Simulation summary

| compound | space group | system | functional | cell volume per atom [A^3/atom] | observed |
|---|---|---|---|---|---|
| CsCl3 | R-3m | - | HSE06+D3 | 31.0 | - |
| Cu2TmTbO2Se2 | P4mm, tetragonal | - | DFT-r2SCAN | 16.1 | - |
| intermetallic Ti5MoCu2 | I4/mmm, tetragonal | - | DFT-r2SCAN | 15.3 | - |
| Tl2Pu3TeO12 | C2 | - | DFT-r2SCAN | 18.2 | - |
| rubidium indium sulfide RbInS2 | I-4m2, tetragonal | - | DFT-PBEsol | 26.8 | RbInS2 (C2/c): volume = 29.33 Å³/atom (diffraction) |
| titanium selenide TiSe | P63/mmc, hexagonal | +1% uniaxial strain parallel to [0001] | DFT (LDA) | 16.6 | unstrained TiSe (P63/mmc): volume = 17.06 Å³/atom (diffraction) |
| Ca2Cs2PAs | P4mm, tetragonal | - | MACE-MPA-0 (machine-learned potential) | 35.2 | - |
| Pb4SnS3Se2 | I4/mmm, tetragonal | - | DFT-PBEsol | 26.4 | - |
| V2Hf2CN2 | Imm2, orthorhombic | - | HISS | 11.7 | - |
| intermetallic LaAg2AlPb | I4mm, tetragonal | 1/1 SL | DFT-r2SCAN | 23.7 | - |
| magnesium gallium hafnium oxide MgGa2HfO6 | R3, rhombohedral | -1.5% uniaxial strain parallel to [0001] | DFT-HSE06 | 10.4 | - |
| Mg2Pt9Ru | P4/mmm | - | r2SCAN+SOC | 15.0 | - |
| Zn2SnGePAs3 | P1 | - | DFT-HSE06 | 23.4 | - |
| intermetallic Fe2NiRh9 | P4/mmm, tetragonal | - | DFT-r2SCAN | 13.4 | - |
| nickel aluminum germanide NiAlGe | F-43m, cubic | at a pressure of 12 GPa | N12 | 13.2 | - |
| gallium vanadium oxide GaVO4 | Pnc2, orthorhombic | - | DFT-r2SCAN | 9.8 | - |